Computed values

Crystal	Space group	Case	Functional	Result	lab value
orthorhombic Ag2Se	-	-	GGA-PBE	calculated density 7.94 g/cc; energy relative to competing phases 25 meV atom⁻¹; cohesion energy 2.63 eV/atom; density of states at the Fermi level 0.03 per eV per atom	density = 8.2 g/cm³ (orthorhombic), cohesive energy = 2.91 eV per atom (heats of formation)
YbAl2	Fd-3m	-	r²SCAN	calculated density 6.29 g/cc; cohesion energy 3.56 eV/atom; density of states at the Fermi level 0.817 per eV per atom	density = 6.168 g/cm³ (X-ray density)
ordered Na1.5Li2.5SiO4	C2/c	-	r²SCAN	calculated density 2.50 g/cc; energy relative to competing phases 18 meV atom⁻¹; cohesion energy 4.85 eV/atom	-
MnNiSbAs	P3m1	-	r²SCAN	maximum local magnetic moment 3.72 Bohr magnetons; magnetic polarization J 0.00 T; Fermi-level spin polarization magnitude 0.0 %; FM stabilisation energy against the most favourable competing order -48 meV per magnetic atom	-
NbMo2	P-3m1	-	r²SCAN	lowest optical-branch frequency at the BZ center (negative for an imaginary mode) 203.7 1/cm	-
Cs2ZnSiS4	C2	-	r2SCAN, static, by perturbation theory	zero-frequency second-order non-linear optical coefficient d of the powder 1.47 pm/V; static SHG d_max (parallel polarizations) 2.43 pm/V	-
ZrSnS4(1 1 0)	Imma	5.1 Å thin film	r²SCAN	E_vac − E_VBM 6.20 eV	-
MnGa2S4	I-4	neutral gallium vacancy (V_Ga) (site 2 of 2), simulation box of 35 atoms	RPBE	calculated largest eigenvalue gap in the neighborhood of the Fermi level 0.291 eV; calculated gap between the highest occupied and lowest unoccupied levels 0.000 eV	undoped MnGa2S4 (I-4): band gap = 3.75 eV (single crystal, along c, spectroscopic ellipsometry)
Pd2SnSb	P-6m2	-	GGA-PBEsol	atomic volume 19.9 Å^3/atom	-
LiRu2As	Fm-3m	-	r²SCAN	calculated band gap 0.00 eV	-
BeSnP2	-	(110) film, ~10 Å thick, indexed on the ordered crystal's axes	HSE06@PBE	calculated lowest direct band-gap energy E_dir 1.372 eV	-
MgMnSnSe4	Imma	-	r²SCAN	calculated density 4.95 g/cc; energy relative to competing phases 26 meV atom⁻¹; cohesion energy 3.46 eV/atom	-
CuPtPS2	Cmc21	-	HSE	calculated band gap 0.71 eV	-
Cu2Al3	P-3m1	biaxially strained by -2% in the (0001) plane	GGA-PBEsol	300 K lattice-scattering resistivity in the basal plane 6.060 micro-ohm cm; phonon-limited electrical resistivity ρ_c at 300 K 7.859 micro-ohm cm; electron-phonon coupling constant λ 0.233; electron mean free path (EMFP) at 300 K 20.91 nm	-
K2ReH9	R32	-	r²SCAN	calculated density 2.65 g/cc; energy relative to competing phases 20 meV atom⁻¹; cohesion energy 2.83 eV/atom	K2ReH9 (P-62m): density = 3.07 g/cm³
AgAl3	Pm-3m	-	PET-OMAD-S (machine-learned potential)	incompressibility 91 GPa	-